First-principles data

Within r²SCAN, NaPd$_2$ [No. 227] is found to have a mean atomic volume of 17.7 Å³/atom.
Within PBEsol, lanthanum yttriate [No. 156] (remark: doubtful) is found to have a hole eff. mass (directional harmonic avg.) of 1.121 m_e.
Al(OH)F$_2$ [No. 12] was studied in HSE06, where its calculated band gap E$_g$ equals 7.33 eV.
Mg$_2$Zn$_3$Ge$_4$P$_9$ [No. 5] was studied in r²SCAN, where its enthalpy of formation equals -0.29 eV/atom.
Within r²SCAN, BaMn2(PO4)2 [P-3] is found to have an enthalpy of formation of -2.58 eV/atom.
CdBi$_2$O$_6$ [No. 162] was studied in PET-OMat-S (machine-learned potential), where its mean atomic volume equals 14.9 Å³/atom. Experiment gives CdBi2O6 (P321) a volume of 13.93 Å³/atom (diffraction).
Hf$_2$Ta$_5$C$_7$ [No. 139] (+3% [110] uniaxial strain) was studied in PBE, where its cell length a equals 3.241 angstrom, its length of lattice vector c equals 31.46 angstrom, its mass density equals 13.53 g cm⁻³, its ⟨d$_{NN}$⟩ equals 2.234 angstrom, its distance from hafnium to the closest atom in its first coordination shell equals 2.253 angstrom and its longest Hf–X distance (X = first-shell neighbor) equals 2.331 angstrom.
Within r2SCAN+U, Mn2TaMoO6 [R3] is found to have a mass density of 6.76 g cm⁻³ and an energy relative to competing phases of 15 meV per atom.